First-principles data

According to HSEsol, hexagonal SnAg2Cs3As3 (P-62m) has a net magnetic moment μ of 0.00 μB per atom.
According to GLLB-SC, TiSiC2 (R3m) (remark: doubtful) has an average electron effective mass of 0.86 m_e.
At the MACE-MPA-0 (machine-learned potential) level, B2 RuTi (Pm-3m) ((001) plane strained biaxially by +1%, remaining dimensions unchanged) shows a frequency of the lowest Γ-point optical mode (negative values denote imaginary frequencies) of 197.6 cm-1.
According to PBEsol, TiAgPt2 (P-6m2) has a frequency of the lowest Γ-point optical mode (negative values denote imaginary frequencies) of 52.38 cm-1.
At the r2SCAN+rVV10 level, tetragonal CaAg2SiS4 (I-42m) shows a net magnetic moment μ of 0.00 μB per atom.
At the r2SCAN level, Nb5Se4 (I4/m) shows a density ρ of 7.60 g/cm3, a ΔE vs. competing phases of 12 meV per atom, a cohesive energy per atom of 5.50 eV per atom and a Fermi-level density of states of 0.53 per eV per atom.
At the PBEsol level, trigonal WSiC2 (P3m1) (lattice fixed to that of WAlC2) shows a DOS near EF (about ±0.2 eV) of 0.325 states/eV per atom, an average Fermi velocity of 3.829 10⁵ m/s, a direction-averaged Drude plasma frequency of 3.552 eV, a Drude ħω_p (ab-plane component) of 3.578 eV, an unscreened plasma frequency along c of 3.499 eV and a bulk resistivity × MFP, directional mean of 19.64 10⁻¹⁶ Ω m².
At the PBE level, Co3NiSi8 (Cmmm) (+4.5% uniaxial strain along [100], other dimensions held) shows a mean nearest-neighbour (NN) spacing of 2.342 Å, a distance from cobalt to the closest atom in its first coordination shell of 2.335 Å and a longest Co bond length in the first coordination shell of 2.381 Å.
At the r2SCAN level, triclinic Fe2BaN2O8 (P1) shows a maximum site-projected spin moment of 3.620 Bohr magnetons.
According to PBE, orthorhombic ScTaO4 (scandium tantalate) (Cmc21) has a lattice constant a of 3.751 Å, a unit-cell parameter b of 15.92 Å, a lattice parameter c of 5.265 Å, a density ρ of 6.127 g/cm3, a mean nearest-neighbour (NN) spacing of 1.970 Å and a mean separation ⟨d⟩ between tantalum and its 6 closest neighbors of 2.003 Å.
According to HSE06+D3, orthorhombic BNH2 (Amm2) has a formation energy of -0.56 eV per atom.
According to r2SCAN, KLi3Br4 (Pm-3m) has an average electron effective mass of 0.39 m_e.
At the r2SCAN level, orthorhombic MoScBiO6 (Pca21) shows a low-frequency dielectric constant of 22.8.
At the PBE level, Cu2Nb3S6 (Cm) shows a formation energy of -0.95 eV per atom.
According to PET-OMat-S (machine-learned potential), ScPt2Ga (Fm-3m) (remark: without LO-TO splitting) has a top zone-centre optical mode of 230 cm-1.
According to r2SCAN+D4, α-cuprous aluminum tetrachloride has a volume per atom of 23.8 Å³ per atom. As measured, CuAlCl4 (Pna21) has a volume of 25.06 Å³/atom (293 K, diffraction).
At the PBE level, a (100) film of IrTe2 (iridium ditelluride) (roughly 10 Å in thickness, outermost Te sites occupied by S) shows a mean nearest-neighbour (NN) spacing of 2.521 Å, a vertical height h between the lowest and highest atoms of 7.934 Å and a dNN between a substituted site and the rest of the film of 2.368 Å.
At the PBEsol+DMFT at 600 K, paramagnetic level, rhombohedral lanthanum manganite (double counting: following, kelvin: 600) shows a paramagnetic DMFT band gap of 0.0 eV, a largest screened local moment along one axis from paramagnetic DMFT of 3.9 Bohr magnetons and a largest single-axis instantaneous local moment from dynamical mean-field theory of 3.99 Bohr magnetons. In experiments on LaMnO3 (perovskite, Pnma), the band gap is 1.1 eV.
At the PBEsol level, orthorhombic PtBaNaH5 (Imm2) shows a volume per atom of 14.3 Å³ per atom.
At the HSE06 level, monoclinic Ag3AsBr6 (C2/m) shows a theoretical Eg of 2.54 eV.
According to r2SCAN+D4, monoclinic SiCl2 (silicon dichloride) (C2/m) has a formation energy of -1.09 eV per atom.
According to r2SCAN, LuNiIrB (P1) has a current spin polarization P (majority minus minority) of 0.0 %, a min. plasma freq. over all directions of 1.91 eV, a largest principal value of the plasma frequency tensor of 2.58 eV, a ρλ product of 25.1 10⁻¹⁶ Ω m², a resistivity times electron mean free path along the axis where the product is smallest of 18.0 10⁻¹⁶ Ω m² and a ρ0λ along the worst transport axis of 32.0 10⁻¹⁶ Ω m².
According to r2SCAN, orthorhombic ZrNaCsF6 (Cmc21) has a centre of gravity of the occupied Cs p-orbital PDOS of -3.96 eV.
At the a learned potential, on slabs that it relaxed and DFT didn't level, EuScF5 (Immm) shows a ⟨γ⟩_Wulff (MLIP-relaxed slabs, not DFT-relaxed) of 0.54 J/m², an area fraction of the dominant facet family in the Wulff shape (MLIP-relaxed slabs, no DFT relaxation) of 45 %, a Wulff shape flatness (MLIP-relaxed slabs, no DFT relaxation) of 1.11, an elongation of the Wulff polyhedron based on surface slabs relaxed by a machine-learned force field instead of DFT of 1.17 and a Wulff shape sphericity (MLIP-relaxed slabs, no DFT relaxation) of 0.90.